Computed values

formula	space group	case	functional	remark	result	experimental value
magnesium silicide	Fm-3m, #225	[001] axis strained uniaxially by +1.5%	PBEsol	-	transverse speed of sound in a polycrystal 4.793 km/s; elastic Debye temperature 566.6 K	unstrained Mg2Si (Fm-3m): Debye temperature 578 K (from elastic constants, from measured elastic constants)
ordered SbCl1.5I1.5	P31m, #157	2D sheet, layer number N = 1	LDA	-	cleavage energy 0.12 J/m²	-
CaHfB2O6	R-3, #148	temperature: 300	PET-OMAD, anharmonic (SCPH) (on a structure that the potential relaxed and DFT didn't)	-	lowest static frequency in the superlattice at 300 K by SCPH in a learned potential 60 cm⁻¹; static frequency of the softest mode that doubles the cell at 300 K by SCPH in a learned potential 60 cm⁻¹; static frequency of the lowest optical mode at Γ, if it's polar, at 300 K by SCPH in a learned potential 149 cm⁻¹; anharmonicity σ at 300 K by SCPH in a learned potential 0.23; vibrational free energy at 300 K by SCPH in a learned potential 69.7 meV per atom; temperature from which it is stable by SCPH in a learned potential 0.0 K	-
TiPbBr6	-	2D sheet, uniaxial strain εxx = +0.8%, x ∥ shortest lattice vector	PBE	-	theoretical smallest direct gap 1.487 eV	-
RhSn	P-62m	no spin	r²SCAN	-	density 9.45 g/cm³; cohesive energy 4.84 eV/atom; states at Fermi level 0.22 per eV per atom	-
CaGa2Se2S2	Cccm	-	r²SCAN	-	formation energy -1.22 eV per atom	-
SnTe	R-3m	-	r2SCAN+rVV10	-	density 6.08 g/cm³; energy above competing phases 22 meV/atom; cohesive energy 3.25 eV/atom; states at Fermi level 0.03 per eV per atom	SnTe (Fm-3m): cohesive energy 568 kJ/mol (heats of formation); SnTe (rock salt, Fm-3m): density 6383 kg/m³ (300 K)
SrB6O10	P1	-	r²SCAN	-	density 3.82 g/cm³; cohesive energy 6.61 eV/atom	-
In2GeHfO7	Cm, #8	-	PBEsol	-	mean distance from the Hf site to its 4 nearest neighbours 1.966 Å	-
Eu2Pd6B	Fm-3m	-	r²SCAN	-	formation energy -0.69 eV per atom	-
barium metaniobate	Pmma, #51	-	r²SCAN	-	volume 14.1 Å³ per atom	BaNb2O6 (P21/c): volume 13.86 Å³/atom (diffraction)
LuPt2In	Fm-3m	-	PBE	-	bulk modulus 130 GPa	-
AlFeCo2	I4/mmm, #139	-	r²SCAN	-	formation energy -0.37 eV per atom	AlFeCo2 (alloy, Pm-3m): formation enthalpy -90 kJ/mol (298 K, high-temperature direct synthesis calorimetry)
Pd2Nd2Ca	C2/m, #12	-	r²SCAN	-	formation energy -0.65 eV per atom	-
ZrTa2Si6	C222	(001) surface, 20.1 Å film	PBE	-	density of states within about 0.2 eV of the Fermi level 0.385 states/eV per atom	-
AcSBr	F-43m	-	r2SCAN+rVV10	-	density 6.04 g/cm³; energy above competing phases 113 meV/atom; cohesive energy 5.18 eV/atom	-
ZnScLiP2	P3m1, #156	-	r²SCAN	-	volume 16.8 Å³ per atom	-
spinel manganese thiochromite	Fd-3m, #227	-	HSE06	not the ground state	theoretical widest gap near the Fermi level 1.791 eV; theoretical gap between filled and empty levels 1.791 eV; largest spin moment on one atom 4.423 μB	ordered moment 4.7 μB (for Mn, at 4.2 K, by neutron diffraction)
Cu4Mg4Sm3La13	R3m, #160	-	PBEsol	4f moments left out	magnetic moment 0.00 μB per atom	-
CrB-type NbB	Cmcm	+1% uniaxial strain along [010]	PBEsol	-	phonon-limited resistivity at 300 K 9.2 μΩ cm	unstrained NbB (CrB type, Cmcm): resistivity 64.5 μΩ cm (ceramic, hot-pressed)
rhombohedral barium titanate	-	-	PBE	-	theoretical smallest direct gap 2.702 eV	BaTiO3 (tetragonal, P4mm): smallest direct gap 3.05 eV (single crystal, 298 K, from k^2 extrapolation, optical absorption edge)
Cu3In2ScO6	C2/m, #12	-	r²SCAN	-	electron effective mass 0.62 electron masses	-
Y4SiAs3	Pm-3m, #221	-	r²SCAN	-	magnetic moment 0.00 μB per atom	-
rhombohedral bismuth triiodide	R-3, #148	-	r2SCAN+rVV10	-	volume 42.9 Å³ per atom	volume 42.23 Å³/atom (diffraction)
ZrPtGe	F-43m	at 12 GPa	PBEsol	-	lowest optical phonon at the zone centre (negative if imaginary) 201.4 cm⁻¹; mean lattice thermal conductivity at 300 K 24.25 W/(m K); mean lattice thermal conductivity at 300 K with a single isotope of each element 25.24 W/(m K)	-
SbAsP2	P212121	-	r2SCAN+rVV10	-	formation energy 0.06 eV per atom	-
TiZrTe	P4/nmm, #129	-	r2SCAN+D4	-	density 6.28 g/cm³; states at Fermi level 0.48 per eV per atom	-
RbAl2F7	P4/mmm	-	r²SCAN	-	formation energy -3.73 eV per atom	-
Th2O2NCl	Pmmn, #59	-	r2SCAN+rVV10	-	density 8.95 g/cm³; cohesive energy 7.43 eV/atom	-
PbSiGe2	Cm	-	PBEsol	-	mean distance from Pb to its 4 nearest neighbours 2.685 Å	-
bismuth tellurobromide	P3m1, #156	start: r²SCAN	GW (G0W0 from r2SCAN)	-	theoretical band gap 1.93 eV	band gap 0.47 eV (295 K, indirect, absorption edge)
Nb2ZrC	P63/mmc, #194	lattice fixed to that of TiNb2C	MS2	-	density of states within about 0.2 eV of the Fermi level 0.841 states/eV per atom	-